DFT results

We ran HSE06 on InGaAlBP4 (I-4) and found that its calculated lowest direct bandgap is 1.799 eV. When CdZn3SeTe3 (Amm2) (ε_biax = +0.5% in the (010) plane) is calculated with M08-HX, the calculated lowest direct bandgap is 4.199 eV. When SiBiTe3 (R-3) is measured, the band gap is 0.25 eV (infrared absorption edge). We ran r²SCAN+D3(BJ) on SiBiTe3 (P-31m) and found that its calculated lowest direct bandgap is 1.077 eV. When unstrained CdSiP2 (chalcopyrite, I-42d) is measured, the smallest direct gap is 2.71 eV (90 K, thermoreflectance). We ran rMGGAC on chalcopyrite CdSiP2 (ε_biax = -0.5% in the (001) plane) and found that its calculated lowest direct bandgap is 1.970 eV. Experimentally, unstrained ZnSe (F-43m) has a band gap of 2.71 eV (298 K). When zinc-blende ZnSe (F-43m) (-1.5% uniaxial strain along [001]) is calculated with GW (G0W0@HSE06), the calculated lowest direct bandgap is 2.885 eV. When Mg4Sn3S7 (Imm2) (pressure: 1.5 GPa) is calculated with LDA, the calculated lowest direct bandgap is 0.593 eV. When InAlSe2 (I-42d) (pressure: 1 GPa) is calculated with HSE06, the calculated lowest direct bandgap is 2.234 eV and the m_h* (harmonic average over directions) is 0.428 mₑ. We ran evGW0@r²SCAN on Sn2H2Cl4 (P21/c) and found that its calculated lowest direct bandgap is 5.892 eV. We ran r2SCAN on Sr3CaZr4O12 (P-42m) and found that its calculated lowest direct bandgap is 4.290 eV. When BeHg2ZnTe4 (R3m) is calculated with evGW0@r²SCAN, the calculated lowest direct bandgap is 0.900 eV. When Ge2SeTe (Pmn2_1) is calculated with LDA (remark: doubtful: the gap is so narrow that the bands may be crossed or inverted), the calculated lowest direct bandgap is 0.430 eV. We ran r2SCAN on Rb2SnBrI3 (Immm) and found that its calculated lowest direct bandgap is 1.057 eV. We ran HSE06 on YPb2SbO6 (C2/m) (+3% shear strain between [001] and [010]) and found that its calculated lowest direct bandgap is 3.520 eV, its elastic strain energy is 2.719 meV per atom and its shear stress is 2.037 GPa. When BAl2N2As (P3m1) is calculated with vdW-DF2, the calculated lowest direct bandgap is 0.546 eV. When RbBrCl2 (R-3m) (on the lattice of CsBrCl2) is calculated with HSE06, the calculated lowest direct bandgap is 4.089 eV. When SiSn (I-4) is calculated with HSE06, the calculated lowest direct bandgap is 1.464 eV. We ran HSE06 on tetragonal scheelite BiVO4 (I4_1/a) (+2% [001] uniaxial strain, lateral dimensions fixed) and found that its calculated lowest direct bandgap is 3.446 eV. Experimentally, SrHfO3 (Pnma) has a band gap of 6.1 eV (film, spectroscopic ellipsometry). We ran TASK on cubic perovskite SrHfO3 (relaxed from Pm-3m) and found that its calculated lowest direct bandgap is 5.441 eV. When CdHg2Te3 (Cmc2_1) is calculated with r2SCAN (remark: doubtful: the gap is so narrow that the bands may be crossed or inverted), the calculated lowest direct bandgap is 0.080 eV. When BiPSe3 (R3m) (pressure: 3 GPa) is calculated with r2SCAN, the calculated lowest direct bandgap is 0.481 eV. We ran B3LYP on In2Ga4PAs5 (Pmm2) (-3.6% uniaxial deformation along [001]) and found that its calculated lowest direct bandgap is 0.803 eV, its elastic strain energy is 7.571 meV per atom and its tension-positive uniaxial stress is -2.569 GPa. We ran DSH on SnTiF6 (Fm-3m) and found that its calculated lowest direct bandgap is 6.382 eV. When BeHgS2 (Cm) (+1.5% (001) biaxial strain, out-of-plane dimension fixed) is calculated with HSE06, the calculated lowest direct bandgap is 2.031 eV. We ran WC on MgZn3SeTe3 (R3m) and found that its calculated lowest direct bandgap is 1.232 eV. We ran GW (G0W0@PBEsol) on MgZn5Te6 (P3m1) (ε_biax = +0.8% in the (10-10) plane) and found that its calculated lowest direct bandgap is 2.107 eV. We ran LDA on NaIrS2 (R-3m) (fixed AgIrS2 cell) and found that its calculated lowest direct bandgap is 0.593 eV. When MoInO4 (P-3m1) is calculated with DD-r²SCANH, the calculated lowest direct bandgap is 5.934 eV. When CdSiN2 (I-42d) (ε_biax = +2.4% in the (001) plane) is calculated with DD-RSH-CAM, the calculated lowest direct bandgap is 3.964 eV. When CdHg2Se2Te (Cmc2_1) is calculated with SOGGA11-X, the calculated lowest direct bandgap is 2.070 eV. We ran HSE06 on Mg5ZnO6 (P4/mmm) (+3% biaxial strain in the (001) plane, other dimensions held) and found that its calculated lowest direct bandgap is 5.050 eV. We ran r²SCAN+D3(BJ) on CH2ClF (P2_1) (pressure: 4 GPa) and found that its calculated lowest direct bandgap is 6.698 eV. When In2Se2BrI (Cm) is calculated with RS-DDH, the calculated lowest direct bandgap is 2.832 eV.